Computed values

tetradymite-type Bi2Te2Se (space group R-3m) was studied in PBE0, where its calculated E_g (direct) equals 1.176 eV. Experimentally, it has a band gap of 0.3 eV.
Within DFT-r2SCAN, rhombohedral Ba2CdTeO6 (space group R-3) (+1.2% (0001) biaxial strain) is found to have a calculated E_g (direct) of 1.873 eV. In the lab, unstrained Ba2CdTeO6 (I4/m) shows a band gap of 3.3 eV (powder, diffuse reflectance).
HfO2 (space group Pbcn) was studied in GLLB-SC, where its calculated E_g (direct) equals 7.959 eV. Experiment gives HfO2 (monoclinic, P21/c) a smallest direct gap of 5.61 eV (powder, 300 K, diffuse reflectance).
Within DFT (LDA), the (0001) face of rhombohedral AgSnCl3 (space group R-3) (thickness t = 12.0 Å) is found to have a calculated E_g (direct) of 2.856 eV.
Within DFT-PBEsol, rhombohedral Cs4BeAs2 (space group R-3m) is found to have a calculated E_g (direct) of 1.285 eV.
Within GW (G0W0 from r2SCAN), monoclinic BaPbHgO2I2 (space group Cm) is found to have a calculated E_g (direct) of 3.902 eV.
Within DFT-HSE06, cubic LiNbPtZn (space group F-43m) is found to have a calculated E_g (direct) of 1.325 eV, a VRH shear modulus G of 81.76 GPa, an isotropic Young's modulus in the Voigt–Reuss–Hill (VRH) scheme of 210.2 GPa, a C11 of 219.7 GPa, a C12 of 135.1 GPa and a C44 of 126.9 GPa.
Within DFT-HSE06, GaAl2BP4 (space group Pmm2) (at 4.5 GPa) is found to have a calculated E_g (direct) of 1.572 eV.
monoclinic Rb2AuCuSe2 (space group C2/m) (-1% strain applied along the [001] axis) was studied in HISS, where its calculated E_g (direct) equals 2.641 eV.
Within DD-r2SCANH, orthorhombic Cs3Au2Br (space group Immm) is found to have a calculated E_g (direct) of 4.405 eV.
Within DFT-HSE06, tetragonal Ti2RuNiBi2 (space group I-42d) is found to have a calculated E_g (direct) of 0.853 eV and a harmonic mean of the directional hole effective masses of 0.610 mₑ.
Within GW (G0W0 from HSE06), rhombohedral silver nitrate (space group R-3c) is found to have a calculated E_g (direct) of 5.675 eV.